First-principles data

crystal, symmetry, case, experimental value, theory, remark, result
NaScIn2Cl6, R3, "Mg substituting for In (site 2 of 2), 1 in 8", -, r²SCAN+rVV10, -, calculated maximum bandgap in the neighbourhood of the Fermi energy 3.016 eV; calculated E_gap (HOMO-LUMO) 0.055 eV
In3As2Sb, Pmm2, -, -, DFT-HSE06, -, calculated E_gap (HOMO-LUMO) 0.084 eV
Pt2AuZn4, Cmmm, -, -, DFT-r2SCAN, -, per-atom electron population of the occupied Pt(5d) states 9.3; occupied Pt 5d band center relative to the Fermi level -3.71 eV; per-atom electron population of the occupied Au(5d) states 9.8; occupied Au 5d band center relative to the Fermi level -5.38 eV; per-atom electron population of the occupied Zn(3d) states 10; occupied Zn 3d band center relative to the Fermi level -7.65 eV
SrTiN2, P4/nmm, -, "band gap = 1.63 eV (polycrystal, optical absorption edge)", DFT-HSE06, -, calculated E_gap 1.9 eV
Sr4Sn4O11, Pm, -, -, DFT-r2SCAN, -, spontaneous electric polarisation (Ps) 2.7 μC/cm²; upper bound on the polarization switching barrier 18.1 meV atom⁻¹; polar double-well depth (upper bound) 18.1 meV atom⁻¹; upper bound on the ideal switching field 118 MV/cm; energy of the nonpolar reference structure relative to the polar phase 18.1 meV atom⁻¹
YCu4P2, P4_2/mnm, -, -, DFT-r2SCAN, -, principal component of the electric field gradient at the yttrium site -1.12 ×10²¹ V/m²; Y quadrupolar asymmetry parameter ηQ 0.39; principal component of the electric field gradient at the copper site -0.23 ×10²¹ V/m²; Cu quadrupolar asymmetry parameter ηQ 0.87; magnitude of e²qQ/h at the Cu site 1.23 MHz; highest NQR transition frequency for Cu 0.686 MHz
Hf2ZrAgN, P4/mmm, -, -, DFT-PBEsol, -, softest optical mode frequency at q = 0 (negative if unstable) 103.8 cm-1
GeAs2S2Te2, Pmm2, at 0.5 GPa, -, GAM, doubtful, DOS near EF (about ±0.4 eV) 0.343 states/eV per atom
YRuGa5, P4/mmm, -, -, DFT-r2SCAN, -, Y 4d PDOS at EF (states/eV/Y atom) 0.34; Ru 4d PDOS at EF (states/eV/Ru atom) 0.59; Ga 4s PDOS at EF (states/eV/Ga atom) 0.027; Ga 4p PDOS at EF (states/eV/Ga atom) 0.21
Mo2Rh2Pt5, C2/m, -, -, DFT-r2SCAN, -, bulk modulus K 286 GPa
bismuth scandate, R3c, Va(O), -, r²SCAN with HSE06 band edges, further charges may be stable, zero-phonon energy for hole capture at a centre of charge 0 2.48 eV; E_rel (h⁺ capture at q = 0) 0.83 eV; average phonon energy ⟨ħω⟩ for hole trapping at a defect of charge 0 41 meV; lower bound on the electron–phonon coupling strength (Huang–Rhys S) for hole capture at defect charge 0 20.1; classical barrier for nonradiative hole capture in charge state 0 0.83 eV; emission peak energy for radiative hole capture in charge state 0 1.65 eV
3C-Ag(111) contact to monoclinic bismuth vanadate (110), -, -, -, r²SCAN+rVV10 with HSE06 band edges, this method failed a lab check: a barrier's change between two metals on one substrate, n-type barrier height 0.642 eV; p-type barrier height 2.50 eV
C10H10Ag3N3O12S2, Pc, -, -, r²SCAN+rVV10, -, ΔEf -0.5 eV/atom
Sr2MgBi2, Cmc2_1, -, -, r²SCAN+SOC, "The undoped crystal's own electrons and holes change the coefficient by 10 μV/K or more up to 10¹⁸ per cm³ at 600 K and up to 10¹⁹ at 900 K, and the second set's often at heavier doping and lower temperature too. Those values hang on the gap, and on giving electrons and holes the same relaxation time. r2SCAN usually makes a gap too narrow. HSE06 gives these bands a gap of 0.47 eV", "Sa (undoped, 300 K) -630 μV/K; Sa (undoped, 600 K) -330 μV/K; Sa (undoped, 900 K) -241 μV/K; thermoelectric power of the undoped crystal parallel to the b axis at 600 K 75 μV/K; thermoelectric power of the undoped crystal parallel to the b axis at 900 K 89 μV/K"
Ca2FePdO6, P2_1/c, "double counting: following, kelvin: 600", -, "r²SCAN+DMFT at 600 K, paramagnetic", -, paramagnetic DMFT band gap 0.0 eV; largest long-lived local moment of the paramagnet along a single axis from dynamical mean-field theory 3.36 μB; maximum instantaneous local moment along a single axis (DMFT) 3.57 μB
MgRhIn2, Cmcm, -, -, DFT-r2SCAN, -, net magnetization 0.0 μ_B/atom